Simulation summary

With SevenNet-l3i5 (machine-learned potential), we obtain for Mn$_{10}$FeOs in P1, #1 a bulk modulus of 328 GPa. Calculations on LaCu$_4$Al$_6$ in P-6m2, #187 with r2SCAN yield a bulk modulus of 107 GPa. With r2SCAN, we obtain for Sc$_2$Rh$_5$AlB$_2$ in P4/mbm, #127 a bulk modulus of 210 GPa. With r2SCAN, we obtain for Pd$_6$AgBi in P4/mmm, #123 a bulk modulus of 152 GPa. With r2SCAN, we obtain for PaTcGe in Pnma, #62 a bulk modulus of 149 GPa. With r2SCAN, we obtain for Ba2PbTiO6 in Pc a bulk modulus of 109 GPa. Calculations on TiFe$_2$In in P4/mmm, #123 with r2SCAN (remark: doubtful: it relaxed to a cell whose proportions differ from the given one's by over 8%) yield a bulk modulus of 106 GPa. Calculations on IrSiS in P21/c with r2SCAN yield a bulk modulus of 170 GPa. Calculations on HfZrPt$_6$ in P6$_3$/mmc, #194 with r2SCAN yield a bulk modulus of 246 GPa. Calculations on MgCdBr4 in R-3m with r2SCAN+rVV10 yield a bulk modulus of 21 GPa. With r2SCAN, we obtain for CsCl-type FeSi a bulk modulus of 273 GPa. When it is measured, the bulk modulus is 225 GPa (powder, experimental equation of state to 67 GPa). With PET-OMat, Reuss's bound at 300 K, on a structure that the potential relaxed and DFT didn't, we obtain for EuF2 in Fm-3m a bulk modulus of 64 GPa. Experiment gives it a bulk modulus of 64.4 GPa (fluorite, 300 K, adiabatic, ultrasonic pulse). With r2SCAN, we obtain for HfRh$_8$ in I4/mmm, #139 a bulk modulus of 257 GPa. With r2SCAN, we obtain for BaAg$_2$Hg$_2$O$_4$ in P4/nbm, #125 a bulk modulus of 58 GPa. With r2SCAN+rVV10, we obtain for SnSb6Te10 in R-3m a bulk modulus of 33 GPa. With r2SCAN, we obtain for NiPd11Tl4H3 in P4mm a bulk modulus of 148 GPa.